hexagonal pentatitanium trisilicide by DFT (r2SCAN) -> E$_{f}$ -0.8 eV/atom; vs lab value: formation enthalpy = -138 kcal/mol, or -0.748 eV/atom (298 K)
Bi$_{6}$WO$_{12}$ [R$\bar{3}$, no. 148], p-type carriers by r2SCAN + SOC -> absolute Seebeck coefficient S(T = 600 K) at doping level N = 1e+18 cm⁻³ 655 μV/K, absolute Seebeck coefficient S(T = 600 K) at doping level N = 1e+19 cm⁻³ 458 μV/K, absolute Seebeck coefficient S(T = 600 K) at doping level N = 1e+20 cm⁻³ 267 μV/K, absolute Seebeck coefficient S(T = 600 K) at doping level N = 1e+21 cm⁻³ 108 μV/K
Y$_{6}$Ge$_{2}$AsTe$_{3}$ [C2/m, no. 12] by r2SCAN+rVV10 -> bare plasma frequency ω$_{pl}$ 3.00 eV, rms band velocity at the Fermi level 6.83 ×10⁵ m/s, ρ$_{0}$ × λ 38.0 ×10⁻¹⁶ Ω m², plasma frequency along the direction where it is lowest 2.67 eV, maximum plasma frequency 3.21 eV, resistivity–mean free path product along the best axis 33.4 ×10⁻¹⁶ Ω m²
Pb(SeH)I [P63mc] by r2SCAN+rVV10 -> E above hull 53 meV atom⁻¹, energy of cohesion 2.79 eV/atom, D$_{calc}$ 5.58 g cm⁻³, formation enthalpy with spin-orbit coupling -0.329 eV/atom
Ta$_{2}$Fe$_{3}$Al [P6$_{3}$/mmc, no. 194] by r2SCAN + SOC -> orbital contribution to the Fe magnetic moment with spins oriented along the c axis 0.053 Bohr magnetons, orbital magnetic moment of iron with spins along the a axis 0.068 Bohr magnetons
Tl2RhCl6 [R-3] by r2SCAN+rVV10 -> average Tl Bader charge 0.83 e, average Rh Bader charge 1.11 e, average Cl Bader charge -0.46 e
Nb$_{3}$VTe$_{8}$, two-dimensional structure by DFT (r2SCAN) (remark: not the ground state) -> a-axis length 7.429 Å, geometric thickness (center to center of the outermost atoms) 3.629 Å
beta-vanadium(V) oxide by hybrid DFT (HSE06) -> computed E$_{gap}$ 2.9 eV; vs lab value: V2O5 (orthorhombic layered (Pmmn)): optical gap = 2.38 eV (optical reflectance)
double perovskite Ba$_{2}$TmNbO$_{6}$, self-trapped hole polaron by DFT (r2SCAN) -> self-trapping energy 0.44 eV, height of the level above the top of the valence band 1.59 eV, energy cost of the lattice distortion 1.15 eV, hopping barrier 0.12 eV
ordered ZnAl$_{1.5}$In$_{0.5}$O$_{4}$ [R$\bar{3}$m, no. 166] by MACE-MPA-0 (machine-learned potential) -> atomic volume 11 A^3/atom
Pb$_{2}$TiS$_{3}$Se$_{3}$ [P3m1, no. 156] by rVV10 -> atomic volume 25 A^3/atom
InAlAs2 [R3m], As on In's site by r2SCAN+rVV10 with HSE06 band edges -> number of unpaired spins in charge state +2 0.00, number of unpaired spins in charge state +1 1, number of unpaired spins in charge state 0 0.00
Cs$_{3}$Mn$_{2}$Br$_{7}$ [I4/mmm, no. 139] by r2SCAN+U+rVV10 -> effective hole mass parallel to the ab plane 4.6 m0, c-axis hole effective mass 3.1 m0
Im-3m Na(110) on Pm-3m ScPd3(110), fit 4 by r2SCAN+rVV10 -> work of separation W$_{sep}$ 1.72 J/m2, shortest nearest-neighbor distance across the interface 2.76 Å, contact potential -1.58 eV
KCaPuCl$_{6}$ [P$\bar{3}$1c, no. 163] by r2SCAN+U -> site-projected magnetic moment of Pu 4.72 Bohr magnetons
TiWP$_{2}$ [P$\bar{6}$m2, no. 187] by DFT (r2SCAN) -> net magnetic moment μ 0.0 μ_B/atom